| compound | space group | method | remark | result | experimental value |
|---|---|---|---|---|---|
| C14H9Fe2O7PS2 | P-1 | r2SCAN+rVV10 | - | distance to the convex hull 326 meV atom⁻¹; cohesive energy Ec 5.21 eV per atom; ρ 1.93 g cm⁻³ | - |
| Cs₂PdCrS₄ | Fddd, #70 | r2SCAN+rVV10 | - | distance to the convex hull 111 meV atom⁻¹; cohesive energy Ec 3.73 eV per atom; ρ 4.10 g cm⁻³ | - |
| Na₂Sb₄O₇ | C2/c, #15 | DFT-r2SCAN | - | distance to the convex hull 0.0 meV atom⁻¹; cohesive energy Ec 4.05 eV per atom; ρ 4.49 g cm⁻³; formation energy per atom including spin-orbit coupling -1.559 eV per atom | density 4.58 g/cm³ |
| Ba₂TiSe₄ | Pnma, #62 | r2SCAN+rVV10 | - | distance to the convex hull 10 meV atom⁻¹; cohesive energy Ec 4.84 eV per atom; ρ 4.96 g cm⁻³ | - |
| TlCo₃O₆ | C2/m, #12 | r2SCAN+U | - | distance to the convex hull 44 meV atom⁻¹; ρ 7.16 g cm⁻³; formation energy per atom including spin-orbit coupling -1.079 eV per atom | - |
| HgCrSeO₆ | C2, #5 | DFT-r2SCAN | - | distance to the convex hull 87 meV atom⁻¹; cohesive energy Ec 3.66 eV per atom; ρ 6.78 g cm⁻³; formation energy per atom including spin-orbit coupling -1.044 eV per atom | - |
| SnSb₄Se₇ | P2₁/m, #11 | r2SCAN+rVV10 | - | distance to the convex hull 8 meV atom⁻¹; cohesive energy Ec 3.11 eV per atom; ρ 5.75 g cm⁻³; formation energy per atom including spin-orbit coupling -0.304 eV per atom | - |
| Ac₂CuO₄ | I4/mmm, #139 | r2SCAN+U | - | distance to the convex hull 0.0 meV atom⁻¹; ρ 9.44 g cm⁻³; formation energy per atom including spin-orbit coupling -2.898 eV per atom | - |
| Rb₂LiPa₂Se₆ | C2/m, #12 | r2SCAN+rVV10 | - | distance to the convex hull 29 meV atom⁻¹; cohesive energy Ec 4.60 eV per atom; ρ 5.18 g cm⁻³; formation energy per atom including spin-orbit coupling -1.593 eV per atom | - |
| Sr₂PaScBi₄ | P2/m, #10 | r2SCAN+rVV10 | - | distance to the convex hull 19 meV atom⁻¹; cohesive energy Ec 3.98 eV per atom; ρ 7.94 g cm⁻³; formation energy per atom including spin-orbit coupling -0.843 eV per atom | - |
| Ca₃HgI₈ | R-3m, #166 | r2SCAN+rVV10 | - | distance to the convex hull 23 meV atom⁻¹; cohesive energy Ec 3.03 eV per atom; ρ 4.69 g cm⁻³; formation energy per atom including spin-orbit coupling -1.430 eV per atom | - |
| K2Cl3F6 | P-1 | DFT-r2SCAN | - | distance to the convex hull 27 meV atom⁻¹; cohesive energy Ec 2.47 eV per atom; ρ 2.32 g cm⁻³ | - |
| C₁₃H₁₃CuKN₂O₃S | P-1, #2 | r2SCAN+rVV10 | - | distance to the convex hull 183 meV atom⁻¹; cohesive energy Ec 4.89 eV per atom; ρ 1.81 g cm⁻³ | - |
| K2Hg3Ta2S8 | C2 | r2SCAN+rVV10 | - | distance to the convex hull 72 meV atom⁻¹; cohesive energy Ec 3.90 eV per atom; ρ 5.37 g cm⁻³; formation energy per atom including spin-orbit coupling -0.877 eV per atom | - |
| Ag2P2O7 | C2/m | DFT-r2SCAN | - | distance to the convex hull 9 meV atom⁻¹; cohesive energy Ec 4.51 eV per atom; ρ 4.65 g cm⁻³ | - |
| CeLuCu₂O₂S₂ | P4mm, #99 | DFT-r2SCAN | - | distance to the convex hull 75 meV atom⁻¹; cohesive energy Ec 5.64 eV per atom; ρ 7.24 g cm⁻³ | - |
| Li₃HoEr₂Se₆ | C2/m, #12 | DFT-r2SCAN | 4f levels left out | distance to the convex hull 0.0 meV atom⁻¹; ρ 6.06 g cm⁻³ | - |
| PbCuF₅ | P-1, #2 | r2SCAN+U | - | distance to the convex hull 100 meV atom⁻¹; ρ 5.93 g cm⁻³; formation energy per atom including spin-orbit coupling -1.985 eV per atom | - |
| Sr₂FeTaO₆ | P2₁/c, #14 | r2SCAN+U | - | distance to the convex hull 0.0 meV atom⁻¹; ρ 6.73 g cm⁻³; formation energy per atom including spin-orbit coupling -3.021 eV per atom | - |
| NaLiBa2Br6 | P21/c | r2SCAN+rVV10 | - | distance to the convex hull 15 meV atom⁻¹; cohesive energy Ec 3.84 eV per atom; ρ 4.34 g cm⁻³ | - |
| CaCd₂TeO₆ | P2₁/c, #14 | DFT-r2SCAN | - | distance to the convex hull 3 meV atom⁻¹; cohesive energy Ec 4.10 eV per atom; ρ 6.37 g cm⁻³; formation energy per atom including spin-orbit coupling -1.739 eV per atom | - |
| copper difluoride | Pbcn, #60 | r2SCAN+U | - | distance to the convex hull 7 meV atom⁻¹; ρ 4.98 g cm⁻³ | CuF2 (P21/c): density 4.85 g/cm³ |
| Cs₂Pr₂PaS₆ | C2/m, #12 | r2SCAN+rVV10 | 4f levels left out | distance to the convex hull 24 meV atom⁻¹; ρ 4.38 g cm⁻³; M_tot (excl. 4f) 1 μB per formula unit; formation energy per atom including spin-orbit coupling -2.048 eV per atom | - |
| strontium magnesium niobate | P-3m1, #164 | DFT-r2SCAN | - | distance to the convex hull 11 meV atom⁻¹; cohesive energy Ec 6.24 eV per atom; ρ 5.32 g cm⁻³ | density 5.378 g/cm³ (hexagonal perovskite, ceramic, X-ray density) |
| bismuth scandium oxide | R-3, #148 | DFT-r2SCAN | - | distance to the convex hull 93 meV atom⁻¹; cohesive energy Ec 5.44 eV per atom; ρ 7.28 g cm⁻³; formation energy per atom including spin-orbit coupling -2.381 eV per atom | - |
| CsCaPuBr6 | P-31c | r2SCAN+U | - | distance to the convex hull 19 meV atom⁻¹; ρ 3.80 g cm⁻³ | - |
| Na₃Ce₃CrO₈ | R-3m, #166 | r2SCAN+U | One compound that might be among its lowest competing phases, Ce16O27 (from the Materials Project, space group P1, with 86 atoms in its primitive cell), went uncalculated, so the energy above the hull may be too low | distance to the convex hull 140 meV atom⁻¹ | - |
| KNb₃O₆(TeO₃)₂ | Pbcm, #57 | DFT-r2SCAN | - | distance to the convex hull 0.0 meV atom⁻¹; cohesive energy Ec 5.55 eV per atom; ρ 4.84 g cm⁻³; formation energy per atom including spin-orbit coupling -2.275 eV per atom | - |
| SrMnN₂ | Cmce, #64 | DFT-r2SCAN | - | distance to the convex hull 36 meV atom⁻¹; cohesive energy Ec 4.45 eV per atom; ρ 4.95 g cm⁻³ | - |
| orthoenstatite-type magnesium metagermanate | - | DFT-r2SCAN | - | distance to the convex hull 6 meV atom⁻¹; cohesive energy Ec 5.17 eV per atom; ρ 4.27 g cm⁻³ | MgGeO3 (ilmenite, R-3): density 4.97 g/cm³ |
| Li₃Al₃SiO₈ | R-3m, #166 | DFT-r2SCAN | - | distance to the convex hull 57 meV atom⁻¹; cohesive energy Ec 5.81 eV per atom; ρ 3.39 g cm⁻³ | - |
| C₂H₄O₆P₂Sn₂ | P2₁/c, #14 | r2SCAN+rVV10 | - | distance to the convex hull 9 meV atom⁻¹; cohesive energy Ec 4.81 eV per atom; ρ 3.61 g cm⁻³; formation energy per atom including spin-orbit coupling -1.313 eV per atom | - |